Computed values

Within HSE06, aluminum at the magnesium position in ilmenite-type magnesium metastannate (remark: further charges may be stable) is found to have a transition level above valence band (+1/0) of 4.47 eV and a transition level below conduction band (+1/0) of 0.04 eV.
Oxygen at the nitrogen position complexed with phosphorus at the silicon position in beta-silicon nitride was studied in HSE06, where its metastable transition level above valence band (+2/+1) equals 2.03 eV, its metastable transition level below conduction band (+2/+1) equals 3.75 eV, its metastable transition level above valence band (+1/0) equals 1.57 eV, its metastable transition level below conduction band (+1/0) equals 4.21 eV, its metastable transition level above valence band (0/-1) equals 4.81 eV and its metastable transition level below conduction band (0/-1) equals 0.97 eV.
Within r²SCAN, the Cu-Ag compound Cu₃Ag (space group Cmcm) is found to have a nearest neighbours (Cu–Cu) of 2.50 Å and a nearest neighbours (Cu–Ag) of 2.60 Å.
Within r²SCAN, Sr₂Pd₄Sb₃As (space group P4̄m2) is found to have a volume of 22.7 Å³/atom.
As on Se's site in FeSbSe (space group P21/c) was studied in r²SCAN with HSE06 band edges (remark: Its formation energy is below zero at every Fermi level, so either the crystal takes up this defect in bulk, or a competing phase that would limit it isn't listed), where its zero phonon line (hole capture at charge -1) equals 0.74 eV, its relaxation energy (hole capture at charge -1) equals 0.10 eV, its emission peak if radiative (hole capture at charge -1) equals 0.64 eV and its emission width at 300 K (hole capture at charge -1) equals 0.17 eV.
The (110) surface of Rh2NiAl3 (space group P4/mmm) (4.2 Å film) was studied in r²SCAN, where its surface energy equals 2.00 J/m2.
Within r²SCAN with HSE06 band edges, a native oxygen interstitial in monoclinic lanthanum tantalate (remark: further charges may be stable) is found to have a zero phonon line (hole capture at charge -2) of 2.52 eV, a relaxation energy (hole capture at charge -2) of 1.66 eV, an emission peak if radiative (hole capture at charge -2) of 0.85 eV and an emission width at 300 K (hole capture at charge -2) of 0.71 eV.
Within HSE06, Cu₂MgSiSe₃S (space group Cm) is found to have an electronic permittivity of 6.19, a refractive index of 2.49, a birefringence of 0.102, a reflectance below the gap of 0.182 and an electronic polarisability of 25.5 Å³ per formula unit.
Within r²SCAN, the rhodium titanium germanide Rh₂TiGe (space group I4/mmm) is found to have a plasma frequency of 2.93 eV, a rms Fermi velocity of 3.99 ×10⁵ m/s, a resistivity times mean free path of 28.4 ×10⁻¹⁶ Ω m², a lowest plasma frequency of 1.93 eV, a highest plasma frequency of 4.28 eV and a resistivity times mean free path along best axis of 15.0 ×10⁻¹⁶ Ω m².
Silver at the zinc position complexed with sulfur at the oxygen position in ZnO (zinc oxide) was studied in r²SCAN, where its metastable transition level above valence band (+1/0) equals -0.05 eV.
Within r²SCAN+rVV10, La8P3Se4F (space group R-3m) is found to have a wavelength (dip in reflectance) of 610 nm and a reflectance (dip in reflectance) of 9 %.
Within r²SCAN, the La-Pd-In compound LaPd₉In₂ (space group P4/mmm) is found to have a volume of 16.9 Å³/atom.
the barium neptunium selenide Ba₄NpSe₆ (space group R3̄c) was studied in r²SCAN+rVV10, where its net moment equals 0.27 μB/atom.
Within r²SCAN+rVV10, rutile IrO₂(101) on top of fcc Rh(111) is found to have a work of separation of 3.13 J/m², a shortest distance across of 1.96 Å and a contact potential of 0.100 eV.
Within r²SCAN, PtSbSe (space group P2₁3) is found to have a permittivity at 633 nm (ε1) of 10 and a permittivity at 633 nm (ε2) of 11.
Within r²SCAN, alpha-quartz SiO2 (space group P3121) is found to have an energy of formation of -3.02 eV/atom. In the lab, it shows a formation enthalpy of -910.9 kJ/mol, or -3.147 eV/atom (low quartz (α-quartz), 298 K).
The (100) surface plane of KNa₂P₃O₉ (space group P1̄) (terminated by O over KO₂, from the bulk band edges) was studied in r²SCAN, where its surface electron affinity equals 1.07 eV.
Within HISS, La₂Cu₂SbP (space group P6̄m2) (constrained to the La₂Pt₂SbP lattice) is found to have a calculated band gap of 0.00 eV.
Within r²SCAN+rVV10, P63/mmc WS2(0001) on F-43m GaAs(110) is found to have a work of separation of 0.253 J/m², a shortest distance across of 3.43 Å and an interface dipole of 0.0599 eV.
Within r²SCAN, Sc2CoIr5B2 (space group P4/mbm) is found to have a net moment of 0.05 μB/atom. When it is measured, the saturation moment per atom is 0.12 μB (approximate).
Within GGA-PBEsol, ZrTiPd2Cu2Al2 (space group P-4m2) is found to have a phonon-limited resistivity at 300 K of 50.3 μΩ cm.
Within r²SCAN and r²SCAN+rVV10, ordered Cd₀.₂Zn₀.₈Te (space group P3m1) is found to have a highest polar longitudinal frequency of 205 cm-1. Experiment gives Cd0.2Zn0.8Te (alloy, F-43m) a zone-centre LO phonon of 154 cm⁻¹ (single crystal, 293 K, gap mode of Cd, not main mode, IR reflectivity).
Bi2Mo3O12 (space group P21/c) (on the r2SCAN structure) was studied in G₀W₀@r²SCAN, plus r²SCAN's shift by spin-orbit coupling, where its calculated band gap equals 3.99 eV. Measurements on it find a band gap of 2.88 eV.
CaC₂ (calcium carbide) (space group Immm) was studied in r²SCAN, where its strongest infrared line equals 275 cm-1, its strongest infrared line's intensity equals 375 km/mol, its total infrared intensity equals 1051 km/mol and its highest polar longitudinal frequency equals 433 cm-1.
UO₂F₂ (uranyl fluoride) (space group R3̄m) was studied in r²SCAN+rVV10, where its mean electron mass equals 49.00 m_e.
CaCuMgVSe₄ (space group Pnma) was studied in r²SCAN (remark: the magnetic order is undecided), where its largest atomic moment equals 2.01 μB, its magnetisation equals 0.14 T, its size of the spin polarisation at Fermi level equals 100 % and its lead of parallel spins over the best other order equals 2 meV per magnetic atom.
ZnNiAu2O6 (space group C2/c) was studied in r²SCAN+U, where its volume equals 11.6 Å³/atom.
Within r²SCAN, a neutral iron-site vacancy (site 4 of 4) in Ta-Nb-Fe-Ga compound Ta₂NbFe₈Ga (space group P3m1) (36-atom supercell, referenced to the pure elements) (remark: doubtful: the cells may be in different spin or electronic states, so their differences needn't come from the stated change) is found to have a defect formation energy of -0.43 eV.
the Mn-Co-Ni-Sn compound MnCoNiSn (space group F4̄3m) (constrained to the MnCoNiAl lattice) was studied in r²SCAN+rVV10, where its net moment equals 1.39 μB/atom. As measured, unstrained MnCoNiSn (F-43m) has a saturation moment per atom of 1.2 μB (5 K, magnetisation isotherm to 50 kOe).
Within LDA, BaNiF6 (space group R-3m) (+1.5% biaxial strain in the (0001) plane) is found to have a hole mass (harmonic mean over directions) of 4.828 m_e, an energy relative to the unstrained cell of 2.730 meV/atom and a mean in-plane stress, positive in tension of 2.179 GPa.
Within r²SCAN, B2 ScAg (space group Pm3̄m) is found to have an absorption of a small sphere in water (400 to 700 nm) of 27 μm²/μm³ and an absorption of a small sphere in water (700 to 1350 nm) of 11 μm²/μm³.
Within r²SCAN, pyrite-type silicon diphosphide is found to have a highest phonon frequency of 498 cm-1, a mean phonon frequency of 313 cm-1, a Debye temperature of the mean phonon frequency of 601 K, a widest phonon gap of 59 cm-1, a zero point energy of 58.2 meV/atom and an isochoric specific heat at 298 K of 0.682 J/(g K).